DFT results

With DFT-r2SCAN, we obtain for CaAu₆Sn in P-1, #2 a Ca 3d projected DOS at the Fermi level (states/eV per Ca atom) of 0.27, an Au 5d projected DOS at the Fermi level (states/eV per Au atom) of 0.080, a Sn 5s projected DOS at the Fermi level (states/eV per Sn atom) of 0.11 and a Sn 5p projected DOS at the Fermi level (states/eV per Sn atom) of 0.55.
Calculations on UPuNiPt in F-43m, #216 with DFT-r2SCAN yield a U-projected spin moment magnitude from a calculation with spin-orbit coupling of 1.26 μB and a Pu-projected spin moment magnitude from a calculation with spin-orbit coupling of 4.44 μB.
With B3PW91, we obtain for Ba₃SrTa₂O₉ in P6₃/m, #176 (at 3 GPa) a theoretical bandgap energy of 6.04 eV.
Calculations on oxygen on the phosphorus site (OP) in CdSnSbP in Cc, #9 with r2SCAN+rVV10 with HSE06 band edges (remark: further charges may be stable) yield a zero-phonon line for electron capture in charge state 0 of 0.30 eV, a Franck–Condon shift for electron capture at charge 0 of 0.42 eV, an average phonon energy for electron capture in charge state 0 of 14 meV, a HR factor S, lower limit (e⁻ capture, charge state 0) of 30.4 and a classical barrier for nonradiative electron capture in the 0 charge state of 0.01 eV.
With r2SCAN+rVV10, we obtain for CsHoBeS₃ in Cmcm, #63 a m_e*[100] of 0.29 m_e, a m_e*[010] of 1.3 m_e and an electron effective mass along [001] of 1.4 m_e.
With r2SCAN+rVV10, we obtain for non-crystalline ZrO₂-Y₂O₃ (molar ratio 93:7) (remark: a learned potential made the glass) a mass density of 5.59 g/cc.
Calculations on Rb₃LuSb₂O₆ in P-3m1, #164 with DFT-HSE06 yield a theoretical smallest direct gap of 4.11 eV, a theoretical electronic band gap E_g with SOC included of 3.72 eV and a theoretical lowest direct bandgap including spin-orbit interaction of 4.05 eV.
Calculations on n-type carriers in CaSnS₂ in P2₁/m, #11 with HSE06 + SOC yield a (PF/τ)_max (300 K, abs(S) ≥ 100 μV/K) of 2.3 ×10¹⁰ W/(m K² s), a (PF/τ)_max (600 K, abs(S) ≥ 100 μV/K) of 6.6 ×10¹⁰ W/(m K² s) and a (PF/τ)_max (900 K, abs(S) ≥ 100 μV/K) of 15 ×10¹⁰ W/(m K² s).
With DFT-r2SCAN, we obtain for the (010) facet of Dy₂Ni₂Zn in Cmmm, #65 an E_ads(F) from r2SCAN of -2.714 eV.
Calculations on InAl₄NAs₄ in R3m, #160 with DFT-PBEsol yield an incompressibility of 78 GPa.
With r2SCAN+rVV10, we obtain for SrIn₂Cl₄ in C2/m, #12 an In 5s PDOS per atom integrated over occupied states of 1.9, a centroid of the occupied In 5s PDOS (E_VBM = 0) of -2.20 eV, an In 5p PDOS per atom integrated over occupied states of 0.8, a Cl 3p PDOS per atom integrated over occupied states of 5.6 and a centroid of the occupied Cl 3p PDOS (E_VBM = 0) of -2.74 eV.
Calculations on InTiI₄ in C2/m, #12 with DFT-HSE06 yield a theoretical smallest direct gap of 1.41 eV and a theoretical electronic band gap E_g with SOC included of 1.03 eV.
Calculations on Y₂ZrIr₃ in P4/mmm, #123 (-2% (001) biaxial strain) with DFT (LDA) yield a theoretical bandgap energy of 0.00 eV.
With DFT-r2SCAN, we obtain for RhAsTe in P2₁3, #198 a Fröhlich coupling constant α for electrons of 0.263, an E_b (electron polaron) of 7.6 meV, a polaronic electron mass of 1.8 m_e, a Frohlich coupling strength for holes of 0.100, a hole polaron stabilization energy of 2.9 meV and a polaron-renormalised hole mass of 0.30 m_e.
With DFT-r2SCAN, we obtain for Na2In2B2P4O16(OH)2 in P21/c a mean atomic volume of 11.2 Å3/atom. Experimentally, Na2In2B2P4O16(OH)2 (P21/c) has a volume of 11.12 Å³/atom (diffraction).
Calculations on WRuRhPt in Pmmm with DFT-r2SCAN yield an imaginary part of the interband dielectric function at 0.5 eV of 48, an imaginary part of the interband dielectric function at 0.75 eV of 52, an imaginary part of the interband dielectric function at 1 eV of 59, an imaginary part of the interband dielectric function at 1.25 eV of 65, an imaginary part of the interband dielectric function at 1.5 eV of 51 and an imaginary part of the interband dielectric function at 2 eV of 47.
With r2SCAN+U+rVV10, we obtain for MnCl₂·H₂O in Pnma, #62 a mean net atomic charge of Mn from Bader analysis of 1.49 e, a mean net atomic charge of O from Bader analysis of -1.26 e, a mean net atomic charge of H from Bader analysis of 0.63 e and a mean net atomic charge of Cl from Bader analysis of -0.74 e.
Calculations on EuB₄O₇ in Pmn2₁, #31 (T/K = 600) with DFT-r2SCAN yield an upper cut-off frequency enclosing 50% of the integrated spectral thermal conductivity κ(ω) for 100 nm grains of 225 cm^-1 and an upper cut-off frequency enclosing 90% of the integrated spectral thermal conductivity κ(ω) for 100 nm grains of 657 cm^-1.
Calculations on Nb₂W₂CN₃ in Pmm2, #25 (at the lattice parameters of V₂W₂CN₃) with DFT-r2SCAN yield a λ_ep of 0.505 and a mean free path l_e of conduction electrons at room temperature of 6.326 nm.
Calculations on non-crystalline Si₆₄N₂₁H₈O₇ (density 2.140 g/cm³) with r2SCAN with HSE06's shift (remark: a learned potential made the glass; this method failed a lab check: refractive index) yield a refractive index at 633 nm of 2.992.
With r2SCAN+U, we obtain for ZnMnSn₂O₆ in R3, #146 (T/K = 600) a lattice component of thermal conductivity (κ_l) of 3.1 W/mK, a lattice thermal conductivity κ_pure of isotopically pure material of 3.1 W/mK, a lattice thermal conductivity at a crystallite size of 100 nm of 2.4 W/mK, a thermal diffusivity of the lattice of 0.93 mm²/s, an isochoric heat capacity per unit volume of 3.29 MJ/(m³ K) and a mode-heat-capacity-weighted average anharmonic linewidth as a percentage of frequency of 5.0.
Calculations on BiAlO₃ in P4mm, #99 with DFT-r2SCAN yield a d_NN(Al–O) of 1.77 Å and a d_NN(Bi–O) of 2.32 Å.
Calculations on Pb2GeSn in P3m1 with DFT-r2SCAN yield a lowest Γ-point phonon frequency excluding acoustic modes (imaginary reported as negative) of 20.28 cm^-1.
Calculations on VW₇ in R-3m, #166 with DFT-r2SCAN yield a lightness (L*) of 79, an a* value of 2, a b* value of 3 and a CIELAB chroma C* of 4.
Calculations on monolayer α-In₂Se₃ (tetrahedral In down) contacted by Pt₃Sn (111) with r2SCAN+rVV10 yield an unrelaxed separation energy per unit area of 0.496 J/m2, a vertical distance between the monolayer and the surface of 2.98 Å, a WF of the contact of 5.14 eV and a VL shift on addition of the two-dimensional layer of 0.948 eV.
With DFT-r2SCAN, we obtain for Ba₂AgZnSn₂ in P-6m2, #187 a plasma energy ħω_p of 2.88 eV, a v_F,rms of 5.50 ×10⁵ m/s, a ρ_0λ product of 36.8 ×10⁻¹⁶ Ω m², a lowest Drude plasma frequency of 0.34 eV, a largest principal value of ω_p of 3.52 eV and a resistivity scaling figure of merit ρλ for the best axis of 24.8 ×10⁻¹⁶ Ω m².
With r2SCAN+rVV10, we obtain for CH₄N₂S in Pmc2₁, #26 a Bader volume averaged over C sites of 6.8 Å^3, a Bader volume averaged over H sites of 3.1 Å^3, a Bader volume averaged over N sites of 16.9 Å^3 and a Bader volume averaged over S sites of 30.6 Å^3.
With r2SCAN+rVV10, we obtain for KLiCeSe₃ in P2₁/m, #11 a theoretical smallest direct gap of 1.04 eV.
With DFT (LDA), we obtain for Rh₂PtNiAl₄ in R-3m, #166 (strained +3% in shear between [1-100] and [0001]) a DOS near E_F (about ±0.2 eV) of 0.542 states/eV per atom.
With DFT-r2SCAN, we obtain for In2GaP2As in Cm a lowest Γ-point phonon frequency excluding acoustic modes (imaginary reported as negative) of 62.58 cm^-1, an isotropic average of the lattice thermal conductivity tensor at room temperature of 25.01 W/mK and a mean phonon thermal conductivity κ_ph at room temperature, excluding phonon-isotope scattering of 25.20 W/mK.
Calculations on Cs₃Br₂Cl in Immm, #71 with r2SCAN+rVV10 yield an energy above the convex hull of 44 meV per atom, a crystal binding energy relative to isolated atoms of 3.21 eV atom⁻¹ and a ρ of 3.64 g/cc.
With PET-OMat-S (machine-learned potential), we obtain for Ba4Zn6TlSiSn8 in I-42m a ΔE_f of -0.36 eV atom⁻¹.